Q: What does r²SCAN give for Re2C (P63/mmc)?
A: The orientation-averaged shear modulus G is 282 GPa, the polycrystalline Young's modulus E is 693 GPa, the isotropic transverse contraction ratio is 0.228, the elastic constant C11 is 768 GPa, the elastic constant C12 is 235 GPa and the elastic constant C13 is 212 GPa.

As measured, GdAlO3 (Pnma) has a shear modulus of 120 GPa (perovskite, isotropic aggregate value).
Q: What does vdW-DF3-opt2 give for gadolinium aluminate perovskite (#62)?
A: The orientation-averaged shear modulus G is 115 GPa, the polycrystalline Young's modulus E is 289 GPa, the isotropic transverse contraction ratio is 0.252, the elastic constant C11 is 289 GPa, the elastic constant C12 is 120 GPa and the elastic constant C13 is 120 GPa.

Measurements on HfN (Fm-3m) find a shear modulus of 141 GPa (isotropic average), a Young's modulus of 420 GPa (ceramic, 298 K, 5% porosity), a Poisson's ratio of 0.25 (cubic), a C11 of 679 GPa (295 K, neutron scattering) and a C12 of 119 GPa (rock salt).
Task: estimate the r2SCAN+D3 result for rock-salt HfN (Fm-3m).
Answer: orientation-averaged shear modulus G 169 GPa, polycrystalline Young's modulus E 424 GPa, isotropic transverse contraction ratio 0.256, elastic constant C11 631 GPa, elastic constant C12 119 GPa and elastic constant C13 119 GPa

Experiment gives YAl3(BO3)4 (R32) a C11 of 404.7 GPa (295 K, ultrasonic pulse-echo), a C12 of 211.4 GPa (295 K, ultrasonic pulse-echo) and a C13 of 97.5 GPa (295 K, ultrasonic pulse-echo).
Q: What does r2SCAN+D4 give for huntite-type YAB?
A: The orientation-averaged shear modulus G is 92.6 GPa, the polycrystalline Young's modulus E is 242 GPa, the isotropic transverse contraction ratio is 0.306, the elastic constant C11 is 424 GPa, the elastic constant C12 is 215 GPa and the elastic constant C13 is 100 GPa.

Q: What does r2SCAN+D3 give for delta′-Al3Li (#221)?
A: The orientation-averaged shear modulus G is 53.1 GPa, the polycrystalline Young's modulus E is 128 GPa, the isotropic transverse contraction ratio is 0.208, the elastic constant C11 is 153 GPa, the elastic constant C12 is 33.6 GPa and the elastic constant C13 is 33.6 GPa.

In the lab, Bi2Se3 (rhombohedral, R-3m) shows a Young's modulus of 58.6 GPa (298 K, 360 nm polycrystalline (001)-oriented film on sapphire, nanoindentation).
Task: estimate the optB86b-vdW result for paraguanajuatite (bismuth selenide).
Answer: orientation-averaged shear modulus G 21.4 GPa, polycrystalline Young's modulus E 53.2 GPa, isotropic transverse contraction ratio 0.245, elastic constant C11 82.3 GPa, elastic constant C12 23.2 GPa and elastic constant C13 21.7 GPa

When ErVO4 (I41/amd) is measured, the C11 is 256.6 GPa (Brillouin scattering), the C12 is 53 GPa (Brillouin scattering) and the C13 is 79 GPa (Brillouin scattering).
Task: estimate the LAK result for zircon erbium orthovanadate.
Answer: orientation-averaged shear modulus G 55.2 GPa, polycrystalline Young's modulus E 147 GPa, isotropic transverse contraction ratio 0.336, elastic constant C11 266 GPa, elastic constant C12 60.4 GPa and elastic constant C13 97.0 GPa

Experimentally, ReB2 (P63/mmc) has a shear modulus of 276 GPa (polycrystal, 300 K, resonant ultrasound spectroscopy), a Young's modulus of 661 GPa (hexagonal ReB2 type, 295 K, resonant ultrasound spectroscopy), a Poisson's ratio of 0.21 (hexagonal ReB2 type, 295 K, resonant ultrasound spectroscopy), a C11 of 674 GPa (hexagonal ReB2 type, 295 K, resonant ultrasound spectroscopy), a C12 of 192 GPa (hexagonal ReB2 type, 295 K, resonant ultrasound spectroscopy) and a C13 of 185 GPa (295 K, resonant ultrasound spectroscopy).
Task: estimate the revTPSS result for hexagonal rhenium diboride.
Answer: orientation-averaged shear modulus G 289 GPa, polycrystalline Young's modulus E 684 GPa, isotropic transverse contraction ratio 0.184, elastic constant C11 672 GPa, elastic constant C12 178 GPa and elastic constant C13 132 GPa

In experiments on CsF (Fm-3m), the shear modulus is 9.61 GPa (NaCl structure, polycrystal, 298 K, Voigt-Reuss-Hill average of single-crystal constants, from single-crystal elastic constants), the Young's modulus is 25.41 GPa (NaCl structure, polycrystal, 298 K, Voigt-Reuss-Hill average of single-crystal constants, from single-crystal elastic constants), the Poisson's ratio is 0.323 (NaCl structure, polycrystal, 298 K, Voigt-Reuss-Hill average of single-crystal constants, from single-crystal elastic constants), the C11 is 44.06 GPa (NaCl structure, single crystal, 298 K, adiabatic, ultrasonic) and the C12 is 15.4 GPa (rocksalt).
Q: What does revTPSS give for rock-salt CsF (Fm-3m)?
A: The orientation-averaged shear modulus G is 9.66 GPa, the polycrystalline Young's modulus E is 25.2 GPa, the isotropic transverse contraction ratio is 0.302, the elastic constant C11 is 39.9 GPa, the elastic constant C12 is 11.8 GPa and the elastic constant C13 is 11.8 GPa.

Measurements on ZrW2O8 (P213) find a C11 of 127.6 GPa (alpha, cubic, single crystal, 300 K, pulse-echo ultrasound) and a C12 of 75.5 GPa (0 K, resonant ultrasound).
Q: What does MS2 give for alpha-zirconium tungstate?
A: The orientation-averaged shear modulus G is 31.9 GPa, the polycrystalline Young's modulus E is 86.3 GPa, the isotropic transverse contraction ratio is 0.354, the elastic constant C11 is 152 GPa, the elastic constant C12 is 71.3 GPa and the elastic constant C13 is 71.3 GPa.

Experimentally, MnAl2O4 (Fd-3m) has a shear modulus of 88.7 GPa (single crystal, Brillouin scattering), a C11 of 271.3 GPa (single crystal, Brillouin scattering) and a C12 of 164.8 GPa (single crystal, Brillouin scattering).
Q: What does HSE06 give for manganese aluminate spinel (#227)?
A: The orientation-averaged shear modulus G is 85.7 GPa, the polycrystalline Young's modulus E is 225 GPa, the isotropic transverse contraction ratio is 0.313, the elastic constant C11 is 275 GPa, the elastic constant C12 is 164 GPa and the elastic constant C13 is 164 GPa.

Experimentally, FeCaSi2O6 (C2/c) has a shear modulus of 61 GPa (hedenbergite).
Task: estimate the r²SCAN result for clinopyroxene FeCaSi2O6.
Answer: orientation-averaged shear modulus G 55.3 GPa, polycrystalline Young's modulus E 144 GPa, isotropic transverse contraction ratio 0.298, elastic constant C11 217 GPa, elastic constant C12 90.8 GPa and elastic constant C13 69.3 GPa

Experiment gives TiSe2 (P-3m1) a C11 of 120 GPa (trigonal, single crystal, inelastic neutron scattering) and a C12 of 42 GPa.
Task: estimate the HSE06+D3 result for 1T-titanium diselenide.
Answer: orientation-averaged shear modulus G 34.8 GPa, polycrystalline Young's modulus E 83.4 GPa, isotropic transverse contraction ratio 0.199, elastic constant C11 130 GPa, elastic constant C12 26.9 GPa and elastic constant C13 19.4 GPa

As measured, Cu (Fm-3m) has a shear modulus of 46 GPa (fcc), a Young's modulus of 117 GPa (hard temper), a Poisson's ratio of 0.355 (polycrystal, 99.9% purity), a C11 of 168.4 GPa (single crystal, 300 K, adiabatic) and a C12 of 121.4 GPa (A1, single crystal, 298 K, adiabatic).
Q: What does HSE06+D3 give for copper (#225)?
A: The orientation-averaged shear modulus G is 61.6 GPa, the polycrystalline Young's modulus E is 164 GPa, the isotropic transverse contraction ratio is 0.330, the elastic constant C11 is 197 GPa, the elastic constant C12 is 142 GPa and the elastic constant C13 is 142 GPa.

When LiSrAlF6 (P-31c) is measured, the Young's modulus is 109 GPa (trigonal, 300 K).
Q: What does r2SCAN0 give for LiSrAlF6 (P-31c)?
A: The orientation-averaged shear modulus G is 33.3 GPa, the polycrystalline Young's modulus E is 85.9 GPa, the isotropic transverse contraction ratio is 0.289, the elastic constant C11 is 109 GPa, the elastic constant C12 is 41.2 GPa and the elastic constant C13 is 50.2 GPa.

When Mg10Si3O18H4 (superhydrous B, Pnnm) is measured, the shear modulus is 96.99 GPa (Hill average of single-crystal elastic constants) and the Poisson's ratio is 0.24 (Hill average of single-crystal elastic constants).
Task: estimate the revPBE result for Mg10Si3O18H4 (#34).
Answer: orientation-averaged shear modulus G 81.2 GPa, polycrystalline Young's modulus E 201 GPa, isotropic transverse contraction ratio 0.236, elastic constant C11 235 GPa, elastic constant C12 54.4 GPa and elastic constant C13 82.8 GPa

Q: What does LAK give for pyrite-type NiS2 (Pa-3)?
A: The orientation-averaged shear modulus G is 57.1 GPa, the polycrystalline Young's modulus E is 138 GPa, the isotropic transverse contraction ratio is 0.210, the elastic constant C11 is 152 GPa, the elastic constant C12 is 42.7 GPa and the elastic constant C13 is 42.7 GPa.

As measured, Sn (Fd-3m) has a C11 of 69 GPa (gray tin, 300 K) and a C12 of 29.3 GPa (inelastic neutron scattering). As measured, Sn (I41/amd) has a shear modulus of 18.4 GPa (cast) and a Young's modulus of 55 GPa (298 K). As measured, Sn (tetragonal, I41/amd) has a Poisson's ratio of 0.33 (298 K).
Q: What does rev-vdW-DF2 give for α-tin (#227)?
A: The orientation-averaged shear modulus G is 20.2 GPa, the polycrystalline Young's modulus E is 51.3 GPa, the isotropic transverse contraction ratio is 0.272, the elastic constant C11 is 56.3 GPa, the elastic constant C12 is 28.1 GPa and the elastic constant C13 is 28.1 GPa.

Task: estimate the PBE0 result for Mn7SiO12 (I41/acd).
Answer: orientation-averaged shear modulus G 77.0 GPa, polycrystalline Young's modulus E 204 GPa, isotropic transverse contraction ratio 0.323, elastic constant C11 287 GPa, elastic constant C12 135 GPa and elastic constant C13 140 GPa

Task: estimate the optB86b-vdW result for C15 Cr2Zr (#227).
Answer: orientation-averaged shear modulus G 53.4 GPa, polycrystalline Young's modulus E 146 GPa, isotropic transverse contraction ratio 0.370, elastic constant C11 254 GPa, elastic constant C12 155 GPa and elastic constant C13 155 GPa

Experimentally, Mo2N (fcc, Fm-3m) has a Young's modulus of 401 GPa (film, nanoindentation).
Task: estimate the PBE+D3 result for tetragonal dimolybdenum nitride.
Answer: orientation-averaged shear modulus G 101 GPa, polycrystalline Young's modulus E 275 GPa, isotropic transverse contraction ratio 0.356, elastic constant C11 588 GPa, elastic constant C12 150 GPa and elastic constant C13 245 GPa

Experiment gives BaB6 (Pm-3m) a Young's modulus of 385 GPa (298 K).
Q: What does r2SCAN+D3 give for barium hexaboride (#221)?
A: The orientation-averaged shear modulus G is 142 GPa, the polycrystalline Young's modulus E is 326 GPa, the isotropic transverse contraction ratio is 0.144, the elastic constant C11 is 406 GPa, the elastic constant C12 is 26.0 GPa and the elastic constant C13 is 26.0 GPa.

As measured, SrClF (P4/nmm) has a C11 of 93.8 GPa (ultrasonic and Brillouin scattering) and a C12 of 29.6 GPa (ultrasonic and Brillouin scattering).
Task: estimate the PBEsol result for matlockite-type strontium fluorochloride.
Answer: orientation-averaged shear modulus G 26.7 GPa, polycrystalline Young's modulus E 68.8 GPa, isotropic transverse contraction ratio 0.289, elastic constant C11 92.5 GPa, elastic constant C12 29.2 GPa and elastic constant C13 42.0 GPa

When CdSe (P63mc) is measured, the shear modulus is 15.29 GPa (polycrystal, 295 K, from pulse-echo speeds of sound), the Young's modulus is 50 GPa, the Poisson's ratio is 0.37, the C11 is 74 GPa (hexagonal, class 6mm), the C12 is 46.1 GPa (wurtzite) and the C13 is 39.26 GPa (single crystal, 298 K).
Q: What does HSE06+D3 give for hexagonal cadmium selenide?
A: The orientation-averaged shear modulus G is 14.8 GPa, the polycrystalline Young's modulus E is 40.9 GPa, the isotropic transverse contraction ratio is 0.379, the elastic constant C11 is 77.2 GPa, the elastic constant C12 is 49.2 GPa and the elastic constant C13 is 41.8 GPa.